Computed values

GGA-PBEsol run on ordered Mg0.25Zn0.75S (P-43m) finished: average linear thermal expansion coefficient at 300 K = 5.850 10⁻⁶/K, thermodynamic Grüneisen parameter γth at 300 K = 0.693, isobaric heat capacity Cp at T = 300 K = 44.84 J/(mol K), 298.15 K entropy = 57.26 J/(mol K)
GGA-PBEsol run on L10 AuCu (P4/mmm) finished: softest optical mode frequency at q = 0 (negative if unstable) = 144.5 cm⁻¹, average linear thermal expansion coefficient at 300 K = 13.62 10⁻⁶/K, thermodynamic Grüneisen parameter γth at 300 K = 2.504, isobaric heat capacity Cp at T = 300 K = 50.06 J/(mol K), 298.15 K entropy = 79.70 J/(mol K) [measured: AuCu (phase not stated): heat capacity 11.9 cal/(mol K) (298.15 K); Cu0.5Au0.5 (alloy, Fm-3m): standard entropy 41.36 J/(mol K) (298.15 K, calorimetry 20-298 K); AuCu (ordered, face-centred tetragonal, P4/mmm): linear thermal expansion coefficient 13.3 10⁻⁶/K (293 K)]
r2SCAN, harmonic, at constant volume run on BeSiN2 (P-4m2) finished: molar heat capacity at constant volume at 298 K (harmonic, r²SCAN) = 49.2 J/(mol K)
GGA-PBEsol run on KLaS2 (R-3m) finished: average linear thermal expansion coefficient at 300 K = 15.95 10⁻⁶/K, thermodynamic Grüneisen parameter γth at 300 K = 1.361, isobaric heat capacity Cp at T = 300 K = 96.64 J/(mol K), 298.15 K entropy = 140.96 J/(mol K)
r2SCAN+rVV10, harmonic, at constant volume run on ordered Cd0.75Zn0.25Se (I-42m) finished: molar heat capacity at constant volume at 298 K (harmonic, r²SCAN) = 47.8 J/(mol K)
PET-MAD, harmonic (on a structure that the potential relaxed and DFT didn't) run on vacancy-ordered double perovskite ZrCs2Cl6 finished: first phononic band gap edge ratio from a machine-learned interatomic potential (upper/lower, 1 when there is no gap) = 1.31, EZP (ML potential) = 24.6 meV atom⁻¹, vibrational entropy at 298 K from a machine-learning potential = 392.4 J/(mol K), harmonic vibrational heat capacity at T = 298 K using a machine-learning force field (MLFF) = 213.3 J/(mol K)
GGA-PBEsol run on Sc2TiB6 (R-3m) finished: average linear thermal expansion coefficient at 300 K = 5.363 10⁻⁶/K, thermodynamic Grüneisen parameter γth at 300 K = 1.258, isobaric heat capacity Cp at T = 300 K = 141.75 J/(mol K), 298.15 K entropy = 93.24 J/(mol K)
r2SCAN, harmonic, at constant volume run on CuRb3C4 (R-3m) finished: molar heat capacity at constant volume at 298 K (harmonic, r²SCAN) = 168.0 J/(mol K)
PBEsol, quasi-harmonic to first order, at constant pressure, with the electrons' part, if any run on YLu4La3O12 (Pm) finished: Cp at 300 K (PBEsol) = 424 J/(mol K)
PET-OMAD-S (machine-learned potential) run on wurtzite ZnS (P63mc), at 7.5 GPa finished: 298.15 K entropy = 56.24 J/(mol K) [measured: ZnS (cubic, F-43m) at ambient pressure: standard entropy 57.7 J/(mol K) (298 K)]
PBEsol, harmonic, at constant volume run on GaZnNa2H2 (R3m) finished: vibrational heat capacity at 298 K from PBEsol harmonic phonon calculations = 116.4 J/(mol K)
GGA-PBEsol run on δ-Ni2Al3 finished: 298.15 K entropy = 117.95 J/(mol K) [measured: standard entropy 136.5 J/(mol K) (δ, 298 K)]
GGA-PBEsol run on Ge3Sn (P-4m2) finished: softest optical mode frequency at q = 0 (negative if unstable) = 61.65 cm⁻¹, average linear thermal expansion coefficient at 300 K = 6.312 10⁻⁶/K, thermodynamic Grüneisen parameter γth at 300 K = 0.731, isobaric heat capacity Cp at T = 300 K = 94.48 J/(mol K), 298.15 K entropy = 143.60 J/(mol K)
GGA-PBEsol run on ilmenite-type SnMgO3 (R-3) finished: average linear thermal expansion coefficient at 300 K = 7.627 10⁻⁶/K, thermodynamic Grüneisen parameter γth at 300 K = 1.241, isobaric heat capacity Cp at T = 300 K = 95.40 J/(mol K), 298.15 K entropy = 83.55 J/(mol K)
GGA-PBEsol run on ZnTe (F-43m) finished: average linear thermal expansion coefficient at 300 K = 8.202 10⁻⁶/K, thermodynamic Grüneisen parameter γth at 300 K = 0.873, isobaric heat capacity Cp at T = 300 K = 48.38 J/(mol K), 298.15 K entropy = 81.78 J/(mol K) [measured: linear thermal expansion coefficient 8.3 10⁻⁶/K, Grüneisen parameter 0.07 (zincblende, low-temperature limit, from thermal expansion), heat capacity 51 J/(mol K) (cubic, 300 K), standard entropy 78.2 J/(mol K) (298 K)]
GGA-PBEsol run on Al6PN5 (P31m) finished: average ε∞ = 5.612, average linear thermal expansion coefficient at 300 K = 3.480 10⁻⁶/K, thermodynamic Grüneisen parameter γth at 300 K = 0.765, isobaric heat capacity Cp at T = 300 K = 199.7 J/(mol K), 298.15 K entropy = 150.8 J/(mol K), n_avg (long-wavelength limit, mean over directions) = 2.369